First-principles data

Task: estimate the r2SCAN result for Tb₄Co₂C₃ in P2/m.
Answer: 11 component of the elastic stiffness tensor in Voigt notation 170 GPa, 12 component of the elastic stiffness tensor in Voigt notation 48.4 GPa, 13 component of the elastic stiffness tensor in Voigt notation 63.8 GPa, 22 component of the elastic stiffness tensor in Voigt notation 257 GPa, 23 component of the elastic stiffness tensor in Voigt notation 42.7 GPa and 33 component of the elastic stiffness tensor in Voigt notation 145 GPa

Q: What does r2SCAN+U give for Ca₂NiPoO₆ in P2₁/c?
A: The V/N is 12 Å³/atom.

Task: estimate the HSE06 + SOC result for ZnInAsTe in R3m.
Answer: intrinsic carrier concentration at 600 K 2.9e+15 cm⁻³ and intrinsic carrier concentration at 900 K 8.2e+16 cm⁻³

Task: estimate the r2SCAN shifted to the HSE06 gap result for Be2(BO3)F in R-3c.
Answer: photon energy at which the direct absorption coefficient reaches 1 μm⁻¹ 9.04 eV, calculated absorption onset energy minus bandgap 0.88 eV, photon energy at which the direct absorption coefficient reaches 10 μm⁻¹ 10.11 eV, α_dir(589 nm) 0.00 per μm and theoretical maximum power conversion efficiency of a 0.5 μm thick solar cell from direct absorption 0.0 %

Q: What does r2SCAN give for Ca₂MnAs₂ in Ibam?
A: The electron density-of-states effective mass is 0.80 m_0, the CB effective density of states at 300 K is 1.8e+19 cm⁻³, the ΔE to next CB (same spin) is 0.02 eV, the effective mass of holes is 1.3 m_0, the valence band DOS mass is 2.1 m_0 and the valence band effective density of states Nv at 300 K is 7.4e+19 cm⁻³.

Q: What does r2SCAN give for Pt₅PbP in P4/mmm?
A: The E_f is -0.3 eV/atom.

Task: estimate the r2SCAN result for Fe₃Co in Imma.
Answer: worst-axis resistivity scaling figure of merit ρ0 × λ 12.1 ×10⁻¹⁶ Ω m² and transport spin polarisation 68 %

Q: What does r2SCAN+U and HSE06 give for Cs₂VF₆ in Cmcm?
A: The static εr is 7.

Task: estimate the r2SCAN+rVV10 and r2SCAN result for MoO3 in Pc.
Answer: electron–LO-phonon coupling constant αe 2.48, e⁻ polaron binding energy 178 meV, polaron mass for electrons 2.2 m_0, hole Fröhlich coupling constant 3.80, binding energy of the hole polaron 278 meV and ⟨ħω_LO⟩ 73 meV

Task: estimate the MACE-MPA-0 (machine-learned potential) result for ZnFe2CrO6 in R3 (remark: without LO-TO splitting).
Answer: highest-frequency Γ mode without LO–TO splitting 517 cm-1

Q: What does PBEsol give for Fe₂Mo₃O₈ in P6₃mc?
A: The unit-cell edge length a is 5.751 Å and the cell parameter along the c axis is 9.789 Å.
In the lab, Fe2Mo3O8 (P63mc) shows a = 5.781, c = 10.06 Å (diffraction).

Task: estimate the r2SCAN result for A15 Ta3Au in Pm-3n.
Answer: density 17.37 g/cm³, energy relative to competing phases 55 meV/atom, cohesive energy 6.88 eV/atom and DOS at the Fermi level 1.47 per eV per atom